Mn2CoO6 (No. 12), T = 600 K by r²SCAN+U+rVV10 → frequency below which heat is carried in 100 nm grains (50%) 177 cm-1, frequency below which heat is carried in 100 nm grains (90%) 332 cm-1
CrMnCoSi (F-43m) by MACE-MPA-0 (machine-learned potential) → volume 11.2 Å³ per atom
(0 0 1)-oriented PdMgSr surface (No. 62), outermost layer Sr, subsurface Pd by r2SCAN meta-GGA → outer atoms move out from slab middle (Sr) 0.09 Å
GaLiS2 (No. 115) by DFT-LDA → calculated band gap 2.02 eV [expt.: GaLiS2 (Pna21): band gap 4.15 eV]
AuCa6Sr2 (No. 225) by r2SCAN meta-GGA → net spin moment (with spin-orbit coupling) 0.97 μB per formula unit
InBa2SbSe5 (No. 36) by vdW-DF3-opt2 → volume 29.8 Å³ per atom [expt.: volume 29.56 Å³/atom (153 K, diffraction)]
SrZrO2Se (P4mm) by HSE06 hybrid DFT → calculated band gap 3.32 eV
FePd3Pt4 (I4/mmm), (101) surface, ending in half a plane of Fe over Pt by r2SCAN meta-GGA → tensile surface stress averaged over directions 2.0 N/m
Ti5B2Sb (No. 140) by r2SCAN meta-GGA → states at the Fermi level 0.87 per eV per atom
FeTa2Si2 (No. 12) by r2SCAN meta-GGA → log moment slope with log volume 12.1, hydrostatic bulk modulus 211 GPa
Tl6O2Se (No. 157) by r²SCAN+rVV10 → electrons per atom (filled shells, Se 4p) 4.5, band centre from the valence band top (filled shells, Se 4p) -2.10 eV
Li4CuCo5O12 (C2/m) by r²SCAN+U → distance to the next valence band of its spin 0.00 eV
Tc3Re2Mo3 (No. 155) by r2SCAN meta-GGA → logarithmic mean energy of the phonons that couple 14.6 meV, London penetration depth without defects in r2SCAN 71 nm, coherence length without defects in r2SCAN 12 nm, spread of the superconducting gap over the Fermi surface in r2SCAN 23 %, product of λ and the phonons' mean square energy in r2SCAN 351 meV²
antimonene/MoTeSe heterobilayer by r²SCAN+rVV10 → binding energy 14.5 meV/Å², spacing 3.59 Å, interface dipole -0.115 eV
ZnGeAsP (Cc), P on As's site, in the growth that favours it most by r²SCAN with HSE06 band edges → formation energy with Fermi level in mid gap 0.01 eV
Ba2Zn4SnSi3 (P-4m2) by r2SCAN meta-GGA → electrons per atom (filled shells, Sn 5p) 3.4, band centre from the Fermi level (filled shells, Sn 5p) -3.11 eV, electrons per atom (filled shells, Si 3p) 3.9, band centre from the Fermi level (filled shells, Si 3p) -2.59 eV
InCmBr6 (No. 5) by r²SCAN+rVV10 → mean electron mass 0.89 electron masses
Bi5InO6(NO3)4F2 (P2), (001) surface by r²SCAN+rVV10 → surface semilocal ionisation energy 8.42 eV, surface semilocal electron affinity 5.49 eV
La4MgNi2 (Cc) by r2SCAN meta-GGA → states at the Fermi level per eV per atom of its element (La 5d) 1.10, states at the Fermi level per eV per atom of its element (La 4f) 0.11, states at the Fermi level per eV per atom of its element (Ni 3d) 0.29
C13H10ClNO2 (No. 2) by r2SCAN meta-GGA → r2SCAN gap without the coupling 2.29 eV
ZrC5H5Br3 (No. 2) by r²SCAN+rVV10 → hole mass (at 14° from [111]) 2.1 m_e, hole mass (at 20° from [10−1]) 2.9 m_e, hole mass (at 13° from [1−11]) 5.2 m_e
Ca2SrO3 (No. 164), O_i center, Δμ at the growth limit of lowest defect ΔHf by r²SCAN with HSE06 band edges → formation energy with Fermi level at valence band top (charge +1) 1.55 eV, formation energy with Fermi level at valence band top (charge 0) 2.15 eV, formation energy with Fermi level at valence band top (charge -1) 5.57 eV, formation energy with Fermi level at valence band top (charge -2) 8.40 eV
paramontroseite VO2 (Pnma), at 300 K by r²SCAN+U → lattice thermal conductivity (a) 11 W/(m K), lattice thermal conductivity (b) 18 W/(m K), lattice thermal conductivity (c) 7.7 W/(m K) [expt.: VO2 (P21/c): thermal conductivity 3.5 W/(m K) (polycrystal, 99% dense, 295 K, laser flash)]
Zr3BiF15 (No. 2) by r²SCAN + SOC → valence spin splitting 0.00 meV, valence spin splitting coefficient α 0.00 eV Å, conduction spin splitting 0.00 meV, conduction spin splitting coefficient α 0.00 eV Å
(1 3 0)-oriented LaSi2P6 surface (No. 36), outermost layer P (out of LaSiP2), subsurface P, 3 P, LaSiP (out of LaSiP2) and LaSiP by r2SCAN meta-GGA → filled surface states above valence top 0.27 eV, empty surface states below conduction bottom 0.13 eV, tensile surface stress averaged over directions 0.4 N/m
CaTi2Ir2 (I4/mmm) by r2SCAN meta-GGA → volume 19.4 Å³ per atom
BiCsF6 (No. 148) by r2SCAN meta-GGA → rms displacement at 298 K (Cs, c) 0.197 Å, rms displacement at 298 K (Cs, perpendicular to c) 0.164 Å, rms displacement at 298 K (Bi, c) 0.186 Å, rms displacement at 298 K (Bi, perpendicular to c) 0.140 Å, rms displacement at 298 K (F, c) 0.239 Å, rms displacement at 298 K (F, perpendicular to c) 0.195 Å
Mg2ZnGa3 (Fmmm) by r2SCAN meta-GGA → states at the Fermi level per eV per atom of its element (Zn 3d) 0.012, states at the Fermi level per eV per atom of its element (Ga 4s) 0.090, states at the Fermi level per eV per atom of its element (Ga 4p) 0.33
BiScO2I2 (No. 99) by HSE06+D3(BJ) → calculated band gap 2.99 eV
NbHf2C3 (No. 164), Ti_Hf center, 1 out of 8 by vdW-DF-cx (remark: doubtful: it includes the strain energy of another functional's geometry) → substitution energy 0.37 eV
P4/mmm CoPt(100) on P21/m PbTi3O7(100) by r²SCAN+rVV10 (remark: this method failed a lab check: work of separation) → work of separation 1.19 J/m²
Tm3Sr4LiSe8 (No. 166) by r2SCAN meta-GGA → plasma energy 3.3 eV, root mean square Fermi speed 0.69 ×10⁶ m/s, coupling weighted logarithmic mean phonon energy 14 meV, coupling weighted root mean square phonon energy 16 meV, lambda times mean square phonon energy 55 meV², phonon energy below which half of lambda lies 14 meV